Computed values

Au2NbTa2 (I4/mmm) by r2SCAN meta-GGA => elastic constant (C11) 269 GPa, elastic constant (C12) 189 GPa, elastic constant (C13) 153 GPa, elastic constant (C33) 300 GPa, elastic constant (C44) 73.1 GPa, elastic constant (C66) 111 GPa
NiCsBr3 (P63/mmc), (11-20) face, 14.8-Å-thick slab by optPBE-vdW => surface electron affinity 4.89 eV
Y2Pd4Al5 (Fmmm) by r2SCAN meta-GGA => width of hyperbolic range 0.00 eV, mean interband ε2 from 800 to 2500 nm 38
Lu2Ge2O7 (C2/m) by GW (G0W0 from r2SCAN) => calculated band gap 6.62 eV
V2PaLi3S6 (C2/m) by r2SCAN shifted to the HSE06 gap => refractive index at 589 nm (perpendicular to the ab plane) 2.56, refractive index at 589 nm (along b) 3.09, refractive index at 589 nm (along a) 3.10
ScCuBaS3 (Cmcm) by GW (G0W0 from r2SCAN) => quasiparticle weight at valence top 0.73, quasiparticle weight at conduction bottom 0.76
RuLaBa2O6 (R-3), uniaxial strain ∥ [11-20]: +2% by HSE06 hybrid DFT (remark: not the ground state) => lowest optical phonon at the zone centre (negative if imaginary) 34.49 cm⁻¹
PuPt (Cmcm) by r2SCAN meta-GGA => volume 23.2 Å³ per atom
Mg2TaN3 (C2/c) by r2SCAN meta-GGA => mean on site force constant (Mg) 159 N/m, mean on site force constant (Ta) 539 N/m, mean on site force constant (N) 266 N/m
wurtzite ZnO (P63mc), F on O's site next to a vacancy of Zn by r2SCAN meta-GGA => transition level above valence band (+1/0) -0.13 eV, transition level above valence band (0/-1) 0.26 eV
C54 TiGe2 (Fddd), dilute Au solute by r2SCAN meta-GGA (remark: it replaces Ge; with a chemical potential of 0.0 eV for the replaced atom) => heat of solution from its element 0.81 eV
BaCa2MgAu4 (R-3m) by r2SCAN meta-GGA => bulk modulus 38 GPa
Y2NiRhAl (Imm2) by r2SCAN meta-GGA => formation energy -0.73 eV per atom
Fe3Mn3Cr2Ti3Zr (P3m1), (10-10) face by r2SCAN meta-GGA => surface energy 2.26 J/m²
V4CrCoO12 (P1) by r2SCAN+U => mean on site force constant (Co) 149 N/m, mean on site force constant (Cr) 294 N/m, mean on site force constant (V) 676 N/m, mean on site force constant (O) 241 N/m
As (Cmce) by rVV10 => volume 24.7 Å³ per atom [measured: volume 22.43 Å³/atom (diffraction)]
LuCoC2 (Amm2) by r2SCAN meta-GGA => quadrupole coupling size (Co) 77.3 MHz, highest NQR line (Co) 16.5 MHz, field gradient Vzz (C) -2.62 ×10²¹ V/m², field gradient's asymmetry (C) 0.89
VClBr3 (Pmn21) by r2SCAN+D3(BJ) => spin polarisation near the Fermi level 100 %
MnAu2 (Immm) by AM05 => density of states within about 0.2 eV of the Fermi level 0.337 states/eV per atom, mean Fermi velocity 7.766 10⁵ m/s, spin polarisation near the Fermi level -7.36 %, largest spin moment on one atom 3.826 μB [measured: MnAu2 (CaC2 type, I4/mmm): ordered moment 3 μB (for Mn)]
In2IrSr2 (C2/m) by r2SCAN meta-GGA => elastic constant (C11) 57.3 GPa, elastic constant (C12) 33.1 GPa, elastic constant (C13) 25.6 GPa, elastic constant (C22) 56.8 GPa, elastic constant (C23) 44.6 GPa, elastic constant (C33) 82.9 GPa
Sr2Mn3Sb2O2 (I4/mmm) by r2SCAN meta-GGA => rms displacement at 298 K (Sr, c) 0.095 Å, rms displacement at 298 K (Sr, perpendicular to c) 0.096 Å, rms displacement at 298 K (Mn, c) 0.111 Å, rms displacement at 298 K (Mn, perpendicular to c) 0.090 Å, rms displacement at 298 K (Sb, c) 0.090 Å, rms displacement at 298 K (Sb, perpendicular to c) 0.091 Å
InCsP2Se7 (C2) by HSE06 hybrid DFT => calculated band gap 2.24 eV
YBa7F17 (F-43m), (331) face by r2SCAN meta-GGA => surface energy 0.47 J/m²
Ba2PtTiO6 (Fm-3m), temperature: 300 by r2SCAN+U => lattice thermal conductivity in its best direction at 300 K by the Boltzmann equation in r2SCAN+U 7.34 W/(m K), mean lattice thermal conductivity with one isotope of each element at 300 K by the Boltzmann equation in r2SCAN+U 7.38 W/(m K), share of the heat-carrying phonons' scattering that is by four-phonon collisions at 300 K by the Boltzmann equation in r2SCAN+U 4.3 %, free path beyond which half of the heat is carried at 300 K by the Boltzmann equation in r2SCAN+U 42.7 nm, lattice thermal conductivity along a at 300 K by the Boltzmann equation in r2SCAN+U 7.34 W/(m K), lattice thermal conductivity along b at 300 K by the Boltzmann equation in r2SCAN+U 7.34 W/(m K)
InGeTe3 (P-31m), nanosheet, 4-layer slab by r2SCAN+D3(BJ) (remark: doubtful) => cleavage energy 0.34 J/m²
SnRh2SrP (P4/nmm) by r2SCAN meta-GGA => volume 19.0 Å³ per atom
Au2MgF8 (P21/c) by r2SCAN meta-GGA => electron Frohlich coupling 4.56, electron polaron binding 230 meV, mean longitudinal polar phonon 49 meV
Rh2MnNa2S6 (C2/m) by r2SCAN shifted to the HSE06 gap => refractive index at long wavelengths 3.15, electronic permittivity 9.95, refractive index at 589 nm 3.21, birefringence at long wavelengths 0.741, birefringence at 589 nm 1.215, onset of direct absorption at 1 per μm 1.53 eV
Al8Y (I4/mmm) by r2SCAN meta-GGA => absorption of a small sphere in water (400 to 700 nm) 5.8 μm²/μm³, absorption of a small sphere in water (700 to 1350 nm) 1.9 μm²/μm³
Na2BaGeSSe3 (P1) by LAK => mean electron effective mass 0.49 electron masses
CuGePS (No. 160), Dy substituting for Cu, at the defect's most favorable μ limit by r2SCAN with HSE06 band edges (remark: further charges may be stable) => formation energy with Fermi level at valence band top (charge +2) 2.54 eV, formation energy with Fermi level at valence band top (charge +1) 3.08 eV, formation energy with Fermi level at valence band top (charge 0) 3.70 eV
AlSc2C MAX phase, without spin polarization by r2SCAN meta-GGA => bulk modulus 92 GPa